Compound & Space group & Case & observed & Theory & Result \\
\hline
tetragonal AcRhSi & P4/nmm & - & - & r²SCAN & mass per unit volume 7.94 g/cc; energy above the lowest-energy combination of other phases 94 meV/atom; cohesive energy of the solid 5.47 eV per atom; density of states at the Fermi energy 0.29 per eV per atom \\
Sr2Cd2Zn & Immm & - & - & r²SCAN & solar absorptivity of a planar surface 34 %; quasi-static Q$_{LSPR}$ (−ε$_1$/ε$_2$) at 350 nm 0.60; optical reflectivity at a wavelength of 350 nm 49 %; daylight transmittance at a film thickness of 10 nm 43 %; reflectance difference between polarizations at 350 nm 22 points; ω$_p$,mid/ω$_p$,max (principal values) 0.88 \\
hexagonal Ti$_2$SiN & P6$_3$/mmc & - & - & r²SCAN & electrical resistivity of a square nanowire 8 nm wide at 300 K (r2SCAN) 17.5 micro-ohm cm \\
tetragonal Rb$_3$CrO$_4$ & I$\bar{4}$2m & - & - & GGA-PBE & magnetic moment per atom 0.1 μB per atom \\
rhombohedral Li$_3$NbTe$_3$S & R3m & - & - & GGA-PBE & lowest optical phonon frequency at Γ (imaginary shown as negative) 33.45 cm-1 \\
hcp elemental cadmium & - & - & band gap = 0 eV (a metal, no gap) & vdW-DF-C09 & calculated band-gap energy 0.0 eV \\
orthorhombic RhTeBr & Pnma & - & - & a learned potential, quasi-harmonic to first order, on a structure that the potential relaxed and DFT didn't & α$_L$ (directional avg., 300 K, ML potential) 10.7 ppm/K; linear thermal expansivity α averaged over 300–1000 K with a machine-learned force field 11.0 ppm/K; average Grüneisen parameter at 300 K from a machine-learning potential 1.05; thermal pressure coefficient αK_T at 300 K (MLIP) 1.75 MPa/K; lattice thermal expansion coefficient (1/a)(da/dT) at 300 K with an ML potential 17.7 ppm/K; coefficient of thermal expansion in the b direction at 300 K calculated with a machine learning interatomic potential 0.9 ppm/K \\
B2 YCu & - & - & a = 3.476 Å & GGA-PBEsol & mass per unit volume 6.303 g/cc; mean nearest-neighbour (NN) spacing 2.966 Å; cell parameter a 3.425 Å; avg. NN distance at the Cu site (8 neighbors) 2.966 Å \\
orthorhombic Pd$_9$Se & Cmmm & - & - & GGA-PBE & largest atomic magnetic moment 0.26 μ_B; volume magnetization μ$_{0M}$ 0.06 T; magnitude of the spin polarization at the Fermi level 19 %; magnetic energy difference ΔE = E$_{other}$ − E$_{FM}$ (lowest-energy other order) 0.0 meV per magnetic atom \\
orthorhombic TlHg$_2$GaSe$_4$ & I222 & gap: HSE06, wavelength: 589, thickness: 500 & - & r2SCAN with independent particles and HSE06's gap, at 589 nm & n at 589 nm (for ħω < direct E$_g$) 2.93; birefringence Δn at 589 nm for a photon energy below the direct gap 0.502 \\
La2Hg3Cd & P6/mmm & - & - & r²SCAN & mass per unit volume 10.30 g/cc; cohesive energy of the solid 2.27 eV per atom; density of states at the Fermi energy 0.71 per eV per atom \\
cubic ruthenium diselenide & - & 6 GPa & - & GLLB-SC & calculated minimum direct band gap 1.231 eV \\
γ-TiAl & P4/mmm & - & TiAl (γ, P4/mmm): bulk modulus = 111 GPa & GGA-PBEsol & incompressibility 120 GPa \\
hexagonal La$_2$RhPtP$_2$ & P$\bar{6}$m2 & - & - & PBEsol with the coupling to phonons & electronic heat capacity coefficient γ$_{el}$ 7.02 mJ/(mol K²) \\
hexagonal Ba$_2$SbI & P6$_3$/mmc & - & - & r2SCAN+rVV10 & ΔH$_f$ -1.7 eV per atom \\
orthorhombic RbNiO$_2$ & Cmcm & - & - & r²SCAN & mass per unit volume 3.79 g/cc; cohesive energy of the solid 4.09 eV per atom; density of states at the Fermi energy 0.131 per eV per atom \\